Calculated properties

[MN15-L] Cd₂HgSeTe₂ [Cm], +1.12% shear deformation between [001] and [010]: theoretical smallest direct gap = 0.442 eV
[hybrid DFT (HSE06)] ordered BaSe₀.₈Te₀.₂(100) surface [Immm], film thickness 9.4 Å: theoretical band gap = 2.62 eV
[DFT (r2SCAN)] bismuth oxytelluride [I4/mmm], +1.5% shear deformation between [100] and [001] (remark: doubtful: the gap is so narrow that the bands may be crossed or inverted): theoretical smallest direct gap = 1.406 eV
[r2SCAN+rVV10] cubic BaNbO₃ (110)/cubic LuRh₂ (110): work of separation = 2.03 J/m², shortest distance across = 2.17 Å, contact potential = -1.31 eV
[HSEsol] D024 TiPd₃: volume = 14.3 Å³ per atom; vs experiment: TiPd3 (Pm-3m): volume 13.94 Å³/atom (diffraction)
[DFT (PBEsol)] K₂CaCl₄ [C2/m], +1% (010) biaxial strain: lowest optical phonon at the zone centre (negative if imaginary) = 70.83 cm⁻¹, mean electronic relative permittivity = 2.611, long-wavelength refractive index (mean over directions) = 1.616
[hybrid DFT (HSE06)] bismuth scandium oxide [Pcca]: theoretical least direct gap = 3.43 eV, theoretical band gap with spin-orbit coupling = 3.22 eV, theoretical least direct gap with spin-orbit coupling = 3.22 eV
[r2SCAN+D3(BJ)] La₂AsN [P4/mmm]: volume = 24.4 Å³ per atom